compound, symmetry, lab value, functional, bulk modulus at 0 K [GPa], bulk modulus at 300 K [GPa], heat capacity at constant pressure at 300 K [J/(mol K)], specific heat at 300 K [J/(g K)]
γ-dicalcium silicate (Ca2SiO4), Pnma, "heat capacity = 126.9 J/(mol K) (298.15 K, evaluated compilation); Ca2SiO4 (P21/c): bulk modulus = 103 GPa (powder)", r2SCAN, 94, 93, 126.7, 0.736
Cd3BeS4, I-42m, -, r2SCAN, 67, 66, 178.4, 0.375